{"compound": "RhPd4Ga2Ge", "space_group": "Pbam", "method": "r2SCAN+rVV10", "theoretical density [g/cm³]": 10.73, "energy above the lowest-energy combination of other phases [meV per atom]": 63, "crystal binding energy relative to isolated atoms [eV atom⁻¹]": 4.79, "density of states at the Fermi level [per eV per atom]": 0.38}
{"compound": "chalcopyrite ZnSnP2", "experiment": "band gap = 1.6 eV (chalcopyrite), density = 4.53 g/cm³ (chalcopyrite, from lattice constants)", "method": "HSE06+D3", "calculated minimum vertical gap between the valence and conduction bands [eV]": 1.91, "theoretical density [g/cm³]": 4.67, "energy above the lowest-energy combination of other phases [meV per atom]": -35}
{"compound": "orthorhombic La3Cu3In", "space_group": "Cmcm", "method": "r²SCAN", "N(EF) [per eV per atom]": 0.87}
{"compound": "Sr2GeO4", "space_group": "P21/c", "system": "Pd substituting for Ge, 1 in 4", "method": "HSE06", "calculated energy of the lowest unoccupied state relative to the highest occupied state [eV]": 1.861}
{"compound": "orthorhombic MgSeO4", "space_group": "Pnma", "system": "H interstitial (H_i), chemical potentials set by the host's decomposition products", "method": "r2SCAN with HSE06 band edges", "defect formation enthalpy with the Fermi energy at midgap [eV]": 1.15}
{"compound": "MnFeCo", "space_group": "Cmmm", "system": "1 + 1 superlattice", "method": "PET-OMat-S (machine-learned potential)", "V/N [Å^3/atom]": 11}
{"compound": "TiNbGe", "space_group": "P4/nmm", "method": "r²SCAN", "modulus of the niobium nuclear quadrupole coupling e²Qq/h [MHz]": 59.3, "highest ν_NQR(Nb) [MHz]": 9.88, "principal component of the electric field gradient at the germanium site [×10²¹ V/m²]": -3.32, "quadrupole asymmetry parameter for germanium": 0.01, "modulus of the germanium nuclear quadrupole coupling e²Qq/h [MHz]": 15.7, "highest ν_NQR(Ge) [MHz]": 2.62}
{"compound": "orthorhombic CaCu4Ga", "space_group": "Cmmm", "method": "r²SCAN", "modulus of the gallium nuclear quadrupole coupling e²Qq/h [MHz]": 15.4, "highest ν_NQR(Ga) [MHz]": 7.72}
{"compound": "orthorhombic Ta3Ir5", "space_group": "Cmmm", "system": "neutral Ta vacancy (V_Ta) (next to 8 Ir and 4 Ta), Ir-rich case, periodic cell with 32 atoms", "method": "PBEsol", "defect formation energy [eV]": 1.2}
{"compound": "orthorhombic BaNb4O6", "space_group": "Cmmm", "system": "Cl-for-O substitution (Cl_O) (4-fold site), substituted fraction x = 1/18", "method": "r2SCAN+D3(BJ)", "electronic density of states near the Fermi level (within about 0.4 eV) [states/eV per atom]": 0.276}
{"compound": "tetragonal Nb3Mo2Al", "space_group": "P4/mmm", "method": "PBEsol", "remark": "without LO-TO splitting", "highest Γ-point phonon frequency [1/cm]": 313}
{"compound": "hexagonal ordered TaTe1.5Se0.5", "space_group": "P-6m2", "method": "r2SCAN+rVV10", "ΔHf [eV atom⁻¹]": -0.5}
{"compound": "rhombohedral Ta3W", "space_group": "R-3m", "method": "r²SCAN", "plasma frequency [eV]": 7.97, "rms electron group velocity at EF [×10⁵ m/s]": 6.63, "resistivity–mean free path product (ρλ) [×10⁻¹⁶ Ω m²]": 5.49, "lowest Drude plasma frequency [eV]": 7.61, "highest plasma frequency ωp in any direction [eV]": 8.14, "figure of merit ρλ along the optimal transport axis [×10⁻¹⁶ Ω m²]": 5.32}
{"compound": "a-Se0.46Te0.26As0.2In0.08", "method": "r2SCAN+rVV10", "remark": "a learned potential made the glass; its conductivities tend to be high", "minimum thermal conductivity κ_min at 300 K from the Cahill model [W m⁻¹ K⁻¹]": 0.26, "high-temperature limit of the Cahill-Pohl minimum thermal conductivity [W m⁻¹ K⁻¹]": 0.26, "vL [km s⁻¹]": 2.25, "shear-wave velocity VS [km s⁻¹]": 1.20}
{"compound": "rhombohedral SrMg3(CO3)4", "space_group": "R32", "method": "r²SCAN", "remark": "without LO-TO splitting", "highest Γ-point phonon frequency [1/cm]": 1531}
{"compound": "monoclinic Au4Sn", "space_group": "C2/m", "method": "r²SCAN", "V/N [Å^3/atom]": 19}